{"formula": "C4H7O3N", "sg": "Pc, #7", "xc": "r²SCAN+rVV10", "formation enthalpy [eV/atom]": -0.6}
{"formula": "Y2CoPtO6 (yttrium cobalt platinum oxide)", "sg": "P2_1/c, #14", "xc": "r²SCAN+U", "formation enthalpy [eV/atom]": -2.5}
{"formula": "Mg-In-Bi compound Mg2In6Bi", "sg": "C2/m, #12", "xc": "DFT (r2SCAN)", "formation enthalpy [eV/atom]": 0.0}
{"formula": "Rb2CoNpO6 (rubidium cobalt neptunium oxide)", "sg": "I4/mmm, #139", "xc": "r²SCAN+U", "formation enthalpy [eV/atom]": -2.2}
{"formula": "BaZn2O3", "sg": "Immm", "xc": "DFT (LDA)", "formation enthalpy [eV/atom]": -2.3}
{"formula": "Mg3MnTe4 (magnesium manganese telluride)", "sg": "P-3m1, #164", "xc": "r²SCAN+rVV10", "formation enthalpy [eV/atom]": -0.9}
{"formula": "antiperovskite AgMn3N", "xc": "DFT (PBEsol)", "remark": "not the ground state", "formation enthalpy [eV/atom]": -0.1}
{"formula": "Mg5PbSe4Te2", "sg": "P3m1, #156", "xc": "DFT (r2SCAN)", "formation enthalpy [eV/atom]": -1.1}
{"formula": "MgRh6As4", "sg": "P-6m2", "xc": "DFT (r2SCAN)", "formation enthalpy [eV/atom]": -0.6}
{"formula": "Zr2Ru5GeB2", "sg": "P4/mbm", "xc": "DFT (r2SCAN)", "formation enthalpy [eV/atom]": -0.7}
{"formula": "wadeite-type HfRb2Si3O9", "xc": "hybrid DFT (HSE06)", "formation enthalpy [eV/atom]": -3.0}
{"formula": "germanium(II) iodide", "sg": "Fd-3m, #227", "xc": "DFT (r2SCAN)", "formation enthalpy [eV/atom]": -0.3, "experimental value": "GeI2 (P-3m1): formation enthalpy -77.83 kJ/mol (powder, 298 K, solution calorimetry)"}
{"formula": "Nb-Cu-Sn compound NbCuSn", "sg": "Pnma, #62", "xc": "DFT (r2SCAN)", "formation enthalpy [eV/atom]": -0.1}
{"formula": "Hf3ScC2Te2", "sg": "P-6m2, #187", "xc": "PET-MAD-S 1.6 (machine-learned potential)", "formation enthalpy [eV/atom]": -1.0}
{"formula": "Hf2N2O", "sg": "C2/m", "xc": "RPA@r²SCAN", "formation enthalpy [eV/atom]": -2.3}
{"formula": "yttrium sesquiselenide", "sg": "Fddd, #70", "xc": "DFT (r2SCAN)", "formation enthalpy [eV/atom]": -2.2}